Calculated properties

r²SCAN+U predicts that zincochromite (zinc chromite) has a shear elastic modulus of 78.7 GPa, a modulus of elasticity of 209 GPa, a ν of 0.33, a density of 5.36 g/cc, a bulk modulus of elasticity of 199 GPa and a universal anisotropic index of 0.22. Experimentally, ZnCr2O4 (Fd-3m) has a density of 5.3 g/cm³ (spinel) and a bulk modulus of 183.1 GPa (spinel). r²SCAN+rVV10 gives a film of Cmce KO(110) on Pnma Ca<sub>3</sub>SiO(001) a work per unit area to separate the interface into two free surfaces of 1.82 J/m^2 and a shortest film–substrate distance of 2.12 angstrom. DFT (r2SCAN) gives Sc<sub>2</sub>RuInC (space group P4/mmm, no. 123) a shortest Ru–C bond length of 1.98 angstrom, a shortest Sc–C bond length of 2.29 angstrom and a shortest Sc–In bond length of 3.03 angstrom. DFT (PBEsol) gives the (11-20) face of LiSrP (space group P6<sub>3</sub>/mmc, no. 194) (film 10.9 angstroms in thickness) a surface IP of 3.38 eV.